{"compound": "Bi3ZrNbO9", "space_group": "P21, No. 4", "method": "r²SCAN", "shear elastic modulus [GPa]": 52.5, "Young's modulus E [GPa]": 126, "Poisson's ratio": 0.19, "calculated density [g/cc]": 7.95, "bulk modulus −V(∂P/∂V) [GPa]": 67.9, "universal anisotropy index A^U": 0.24}
{"compound": "Ca4Zr3TaN8", "space_group": "R-3m, No. 166", "method": "r²SCAN", "shear elastic modulus [GPa]": 141, "Young's modulus E [GPa]": 337, "Poisson's ratio": 0.20, "calculated density [g/cc]": 5.85, "bulk modulus −V(∂P/∂V) [GPa]": 185, "universal anisotropy index A^U": 0.05}
{"compound": "YRhGa5", "space_group": "P4/mmm", "method": "r²SCAN", "shear elastic modulus [GPa]": 52.5, "Young's modulus E [GPa]": 133, "Poisson's ratio": 0.27, "calculated density [g/cc]": 7.14, "bulk modulus −V(∂P/∂V) [GPa]": 95.7, "universal anisotropy index A^U": 0.22}
{"compound": "Sc5RuPt4", "space_group": "P4/mmm, No. 123", "method": "r²SCAN", "shear elastic modulus [GPa]": 50.6, "Young's modulus E [GPa]": 137, "Poisson's ratio": 0.35, "calculated density [g/cc]": 10.6, "bulk modulus −V(∂P/∂V) [GPa]": 152, "universal anisotropy index A^U": 0.31}
{"compound": "ordered Mg0.4Cd0.2Zn0.4Se", "space_group": "Imm2, No. 44", "method": "r²SCAN+rVV10", "shear elastic modulus [GPa]": 20.3, "Young's modulus E [GPa]": 54.5, "Poisson's ratio": 0.34, "calculated density [g/cc]": 4.57, "bulk modulus −V(∂P/∂V) [GPa]": 57.4, "universal anisotropy index A^U": 1.0}
{"compound": "DyCoO3 (dysprosium cobaltate)", "space_group": "R-3c, No. 167", "method": "r²SCAN", "shear elastic modulus [GPa]": 107, "Young's modulus E [GPa]": 278}
{"compound": "Sr2Bi2Te5", "space_group": "P-3m1, No. 164", "method": "r²SCAN+rVV10", "shear elastic modulus [GPa]": 20, "Young's modulus E [GPa]": 49}
{"compound": "TaO2 (tantalum(IV) oxide)", "space_group": "I41/a, No. 88", "method": "r²SCAN", "shear elastic modulus [GPa]": 96.9, "Young's modulus E [GPa]": 258, "Poisson's ratio": 0.33, "calculated density [g/cc]": 10.1, "bulk modulus −V(∂P/∂V) [GPa]": 251, "universal anisotropy index A^U": 0.33, "measured": "TaO2 (P42/mnm): density = 9950 kg/m³, or 9.95 g/cm³"}
{"compound": "ordered Rb2Se0.8S0.2", "space_group": "I4/m, No. 87", "method": "r²SCAN+rVV10", "shear elastic modulus [GPa]": 6.7, "Young's modulus E [GPa]": 17.7, "Poisson's ratio": 0.32, "calculated density [g/cc]": 3.21, "bulk modulus −V(∂P/∂V) [GPa]": 16.8, "universal anisotropy index A^U": 0.08}
{"compound": "PdNTe", "space_group": "P21/c, No. 14", "method": "r²SCAN+rVV10", "shear elastic modulus [GPa]": 8.8, "Young's modulus E [GPa]": 23.2, "Poisson's ratio": 0.32, "calculated density [g/cc]": 6.17, "bulk modulus −V(∂P/∂V) [GPa]": 13.8, "universal anisotropy index A^U": 11}
{"compound": "rock-salt lutetium monoselenide", "space_group": "Fm-3m, No. 225", "method": "r²SCAN", "shear elastic modulus [GPa]": 33, "Young's modulus E [GPa]": 89}
{"compound": "Sr8RhPdAu2", "space_group": "P2/m, No. 10", "method": "r²SCAN", "shear elastic modulus [GPa]": 10.4, "Young's modulus E [GPa]": 27.2, "Poisson's ratio": 0.31, "calculated density [g/cc]": 4.58, "bulk modulus −V(∂P/∂V) [GPa]": 23.3, "universal anisotropy index A^U": 0.47}
{"compound": "delta-YPS", "space_group": "Pnma, No. 62", "method": "r²SCAN", "shear elastic modulus [GPa]": 66.8, "Young's modulus E [GPa]": 169, "Poisson's ratio": 0.27, "calculated density [g/cc]": 4.09, "bulk modulus −V(∂P/∂V) [GPa]": 119, "universal anisotropy index A^U": 0.52, "measured": "Y2Si2O7 (C2/m): shear modulus = 65 GPa, Poisson's ratio = 0.32; Y2Si2O7 (beta (type C), C2/m): Young's modulus = 188 GPa (ceramic, 300 K, nanoindentation); Y2Si2O7 (keiviite, monoclinic, thortveitite group, C2/m): density = 4.05 g/cm³; Y2Si2O7 (γ, P21/c): bulk modulus = 112 GPa (ceramic)"}
{"compound": "Ir3B2", "space_group": "Fdd2, No. 43", "method": "r²SCAN", "shear elastic modulus [GPa]": 87.2, "Young's modulus E [GPa]": 238, "Poisson's ratio": 0.37, "calculated density [g/cc]": 16.7, "bulk modulus −V(∂P/∂V) [GPa]": 294, "universal anisotropy index A^U": 2.3}
{"compound": "Ti4NiBi2", "space_group": "I4/mcm, No. 140", "method": "r²SCAN", "shear elastic modulus [GPa]": 53}
{"compound": "K2MgF4", "space_group": "I4/mmm", "method": "r²SCAN", "shear elastic modulus [GPa]": 28.4, "Young's modulus E [GPa]": 72.3, "Poisson's ratio": 0.27, "calculated density [g/cc]": 2.88, "bulk modulus −V(∂P/∂V) [GPa]": 53.5, "universal anisotropy index A^U": 0.57, "measured": "density = 2.88 g/cm³ (pycnometry)"}